formula & space group & system & method & cell volume per atom [Å³/atom] & experiment \\
\hline
CuScSeS & P3m1 & - & r²SCAN & 19.7 & - \\
Sc2Bi & P4/nmm & - & r²SCAN & 24.6 & - \\
Ag4Au3Sn2 & C2/m & - & r²SCAN & 18.7 & - \\
RbZr2Ir3Pt2Al2As2 & P-3m1 & - & r²SCAN & 19.0 & - \\
SrNb2O5 & P2/m & - & r²SCAN & 13.2 & - \\
YCoZn2 & Cmcm & - & r²SCAN & 17.1 & - \\
MgZn2AsClI2 & Pm & - & GGA-PBEsol & 29.3 & - \\
Mg6InSn & P-6m2 & - & r²SCAN & 22.2 & - \\
Cs2LiYI6 & Fm-3m & - & MS-PBEl & 46.4 & - \\
CuNbO3 & C2/m & - & HSE06 & 14.0 & volume = 13.54 Å³/atom (diffraction) \\
WTe2 & Pmn21 & - & r2SCAN+rVV10 & 26.3 & - \\
Cs2RbTlCl4 & I4/mmm & [001] axis strained uniaxially by -2% & r2SCAN0 & 38.2 & - \\
ErFe3B2 & P6/mmm & - & r²SCAN & 11.5 & - \\
Ta5Nb5Mo2 & C2/m & - & r²SCAN & 17.6 & - \\
Zr6ScGa2O3 & C2/m & - & r2SCAN+D3(BJ)-ATM & 16.5 & - \\
Sc2FeCo3 & R-3m & - & SevenNet-l3i5 (machine-learned potential) & 13.7 & - \\
CdAl4As2P2S & Pm & - & MACE-MPA-0 (machine-learned potential) & 22.7 & - \\
CsNO2 & P42/ncm & - & r²SCAN & 19.9 & - \\
Ga2AlAs3 & P3m1 & +2.4% equibiaxial strain in (0001) & PET-OMat-S (machine-learned potential) & 24.7 & - \\
BiSbSe3 & P21/m & - & optB88-vdW & 31.4 & - \\
CsPbI2Cl & P4/mmm & - & r2SCAN+rVV10 & 44.5 & - \\
KPaN2 & R-3m & - & r²SCAN & 17.9 & - \\
Al4Se3S2 & C2/m & - & r²SCAN & 19.6 & - \\
Ni3In2Te2 & C2/m & +1.5% equibiaxial strain in (100) & PET-OMAD-S (machine-learned potential) & 19.2 & - \\
Li3AcP2 & P-3m1 & - & HISS & 18.9 & - \\
RuPdNi2Si8 & P4/mmm & - & GGA-PBEsol & 14.1 & - \\
ScGa2Al2N5 & R3m & -1% equibiaxial strain in (0001) & HSE06 & 11.4 & - \\
HfNb2C3 & Immm & - & r²SCAN & 11.6 & - \\
Sr2InBi5 & I4/mmm & started as Fmmm & BLYP & 35.7 & - \\
RbUO3Cl & P21/m & - & r²SCAN & 21.2 & volume = 20.88 Å³/atom (296 K, diffraction) \\
D022 VPd3 & I4/mmm & - & r²SCAN & 14.5 & volume = 14.34 Å³/atom (diffraction) \\
Li8Mn4O11 & P1 & - & r²SCAN & 8.7 & - \\